{"formula": "Ag5Au2Bi", "sg": "Immm", "xc": "DFT (r2SCAN)", "formation energy [eV atom⁻¹]": 0.05}
{"formula": "MnAlF5", "sg": "Immm", "case": "+2.4% biaxial strain in the (100) plane, other dimensions held", "xc": "HSE06+BSE", "E_b (lowest direct exciton) [eV]": 2.442, "refractive index n at 589 nm with electron-hole interaction": 1.399}
{"formula": "Hf3NbS8", "sg": "R-3m", "xc": "HSE06+D3(BJ)", "remark": "doubtful: it includes the strain energy of another functional's geometry", "formation energy [eV atom⁻¹]": -1.64}
{"formula": "AgInSnSe4", "sg": "I-4", "xc": "HSE06 with spin-orbit coupling where it matters, over all directions", "conduction-band effective mass [m₀]": 0.18}
{"formula": "Cu4AuAl", "sg": "C2/m", "xc": "DFT (r2SCAN)", "plasma energy ħω_p [eV]": 8.09, "RMS Fermi velocity [×10⁵ m/s]": 10.6, "product of resistivity and mean free path [×10⁻¹⁶ Ω m²]": 8.24, "lowest Drude plasma frequency [eV]": 7.86, "maximum plasma energy ħω_p [eV]": 8.44, "ρ_0λ along the best axis [×10⁻¹⁶ Ω m²]": 7.77}
{"formula": "ZrNiRuAl", "sg": "F-43m", "xc": "DFT (r2SCAN)", "remark": "metallic, and in good metals electrons carry most of the heat", "bulk-to-shear modulus ratio": 2.78, "longitudinal elastic wave velocity (v_l) [km s⁻¹]": 5.81, "shear-wave speed c_s [km s⁻¹]": 2.86, "Debye sound velocity v_D [km s⁻¹]": 3.21, "θ_Debye [K]": 389, "lower limit of lattice thermal conductivity [W/m·K]": 1.1}
{"formula": "ThAg2P2", "sg": "P-3m1", "xc": "DFT (r2SCAN)", "conduction-band effective mass [m₀]": 0.76}
{"formula": "lanthanum silver oxysulfide", "sg": "P4/nmm", "xc": "DFT (r2SCAN)", "frequency of the highest phonon mode [cm-1]": 539, "highest zone-center longitudinal optical phonon frequency [cm-1]": 539, "average phonon frequency [cm-1]": 193, "θ_D (from mean phonon frequency) [K]": 371, "max. phononic bandgap width [cm-1]": 13, "vibrational energy at 0 K [meV atom⁻¹]": 36.0}
{"formula": "tin(II) sulfide", "sg": "P4/m", "case": "119Sn Mössbauer parameters", "xc": "r²SCAN+rVV10", "⟨δ⟩ relative to CaSnO3 or SnO2 [mm/s]": 3.18}
{"formula": "InGa2TeSe2", "sg": "P3m1", "case": "under biaxial strain of -1% in the (0001) plane", "xc": "HSE06+D3", "a-axis lattice constant [Å]": 3.916, "unit cell dimension c [Å]": 25.51, "density [g/cm3]": 5.292, "average nearest-neighbor distance [Å]": 2.561, "minimum first-shell coordination distance d_min of Se [Å]": 2.506, "maximum first-shell Se–neighbour separation r_max [Å]": 2.612}
{"formula": "Sn3Si2GeN8", "sg": "Cm", "case": "at 2.5 gigapascals", "xc": "MVS", "harmonic mean of the directional hole effective masses [m₀]": 0.718}
{"formula": "silicon-carbon-nitrogen glass (29 at.% Si, 35 at.% C and 36 at.% N, 2.783 g/cm3)", "xc": "r²SCAN+rVV10", "remark": "a learned potential made the glass; this method failed its lab check; its conductivities tend to be low", "Allen–Feldman κ at 600 K [W/m·K]": 1.67}
{"formula": "vacancy-ordered double perovskite cesium chloroplatinate", "xc": "r²SCAN+rVV10 and r²SCAN", "strongest IR peak position [cm-1]": 320, "IR intensity of the most intense mode [km/mol]": 324, "total IR intensity [km/mol]": 452, "maximum polar LO phonon wavenumber [cm-1]": 330}
{"formula": "hafnium orthosilicate", "sg": "I-4m2", "xc": "DFT-PBEsol", "formation energy [eV atom⁻¹]": -2.98, "measured": "HfSiO4 (hafnon (zircon structure), I41/amd): formation enthalpy = -2050.6 kJ/mol (298 K, drop solution calorimetry)"}
{"formula": "K2Sb(SO4)F3", "sg": "P212121", "xc": "DFT (r2SCAN)", "energy spacing of the two uppermost valence bands [eV]": 0.00}
{"formula": "Ba6CoSc2Ta3O18", "sg": "R-3m", "xc": "QSGW", "theoretical energy band gap [eV]": 5.07}
{"formula": "CaCdW2O8", "sg": "I-4", "xc": "DFT (r2SCAN)", "density [g/cm3]": 7.05, "energy above the lowest-energy combination of other phases [meV atom⁻¹]": 17, "cohesive energy E_c [eV atom⁻¹]": 5.93}
{"formula": "V6Sn2O", "sg": "Fm-3m", "xc": "PET-OMat-S (machine-learned potential)", "lowest zone-center optical phonon frequency (negative if imaginary) [cm-1]": 105.2}
{"formula": "Ba2Rh3PdSb4", "sg": "P-4m2", "xc": "DFT (r2SCAN)", "real part of the dielectric function at 633 nm": -2.3, "imaginary part of the relative permittivity at 633 nm": 8.9}
{"formula": "Mg2Zn3SSe4", "sg": "R3m", "xc": "DFT-PBEsol", "lowest zone-center optical phonon frequency (negative if imaginary) [cm-1]": 29.78, "mean electronic dielectric constant ε_∞": 6.099, "average lattice thermal conductivity at 300 K [W/m·K]": 10.23, "κ_L perpendicular to c at 300 K [W/m·K]": 11.84, "average lattice thermal conductivity of the isotopically pure crystal at 300 K [W/m·K]": 10.65, "long-wavelength index of refraction (isotropic average)": 2.470}
{"formula": "Sc2TiO5", "sg": "Cmcm", "case": "at 300 kelvin", "xc": "DFT (r2SCAN)", "cubic anharmonic force as a percentage of the harmonic force at classical thermal displacements": 14, "percentage contribution of four-phonon processes to the scattering of heat-carrying phonons": 8, "coherence contribution to lattice thermal conductivity in percent": 8}
{"formula": "Hg3BeS4", "sg": "I-42m", "xc": "HSE06 + spin-orbit coupling", "intrinsic electrical conductivity divided by the relaxation time at 900 K [×10¹⁸ per Ω m s]": 0.0014}
{"formula": "LaCuNb2O7Br", "sg": "P4/mmm", "xc": "r²SCAN+U", "nearest-neighbour bond length d(Nb–O) [Å]": 1.78, "nearest-neighbour bond length d(Cu–O) [Å]": 1.85, "nearest-neighbour bond length d(La–O) [Å]": 2.66, "nearest-neighbour bond length d(Cu–Br) [Å]": 2.75}
{"formula": "monolayer HfS2 stacked on monolayer PbI2", "xc": "r²SCAN+rVV10", "interlayer binding energy [meV Å⁻²]": 10.5, "interface spacing [Å]": 3.54, "interfacial dipole step ΔV [eV]": 0.0777}
{"formula": "Ba2InO3Br", "sg": "P4/nmm", "case": "electrons", "xc": "r²SCAN + spin-orbit coupling", "(S²σ/τ)_max at T = 600 K subject to abs(S) ≥ 100 μV/K [×10¹⁰ W/(m K² s)]": 8.0}
{"formula": "MgIn5Sn4", "sg": "P4/mmm", "xc": "DFT (r2SCAN)", "reflectance at 450 nm [%]": 87, "reflectance at 550 nm [%]": 84, "reflectance at 633 nm [%]": 86, "reflectance at 650 nm [%]": 86}
{"formula": "AlCl3", "sg": "C2/m", "xc": "PBE0", "a-axis lattice constant [Å]": 5.973, "lattice parameter b [Å]": 10.345, "unit cell dimension c [Å]": 6.995, "angle between the a and c axes [deg]": 105.70, "measured": "a = 5.914, b = 10.234, c = 6.148 Å (diffraction structure refinement, on the paper's own axes)"}
{"formula": "KPt2S3", "sg": "R-3m", "xc": "DFT (r2SCAN)", "bulk-to-shear modulus ratio": 2.12, "longitudinal elastic wave velocity (v_l) [km s⁻¹]": 3.10, "shear-wave speed c_s [km s⁻¹]": 1.67, "Debye sound velocity v_D [km s⁻¹]": 1.86, "θ_Debye [K]": 194, "lower limit of lattice thermal conductivity [W/m·K]": 0.44}
{"formula": "amorphous Ca64Ti26La10", "xc": "DFT (r2SCAN)", "remark": "a learned potential made the glass; the alloy has partly unmixed", "harmonic phonon specific heat at 500 K [J g⁻¹ K⁻¹]": 0.473, "harmonic phonon specific heat at 600 K [J g⁻¹ K⁻¹]": 0.475}
{"formula": "Nb2P4O15", "sg": "P21", "xc": "DFT (r2SCAN)", "remark": "signs depend on the cell's orientation", "electronic EO coefficient r22^el [pm/V]": 0.27, "electronic EO coefficient r63^el [pm/V]": -0.02, "electronic EO coefficient r43^el [pm/V]": 0.24, "electronic EO coefficient r61^el [pm/V]": 0.11, "electronic EO coefficient r32^el [pm/V]": 0.23, "electronic EO coefficient r52^el [pm/V]": -0.02}
{"formula": "calcite-type ScBO3", "sg": "R-3c", "xc": "AFQMC on cohesion (against r²SCAN)", "change in cohesive energy on going from DFT to auxiliary-field QMC [eV atom⁻¹]": -0.05}
{"formula": "TaTi3C4", "sg": "Cmmm", "xc": "DFT (r2SCAN)", "density [g/cm3]": 7.439, "average nearest-neighbor distance [Å]": 2.178, "a-axis lattice constant [Å]": 6.168, "lattice parameter b [Å]": 8.728, "unit cell dimension c [Å]": 3.090, "mean distance d_avg of the 6 nearest atoms from the Ta site [Å]": 2.192}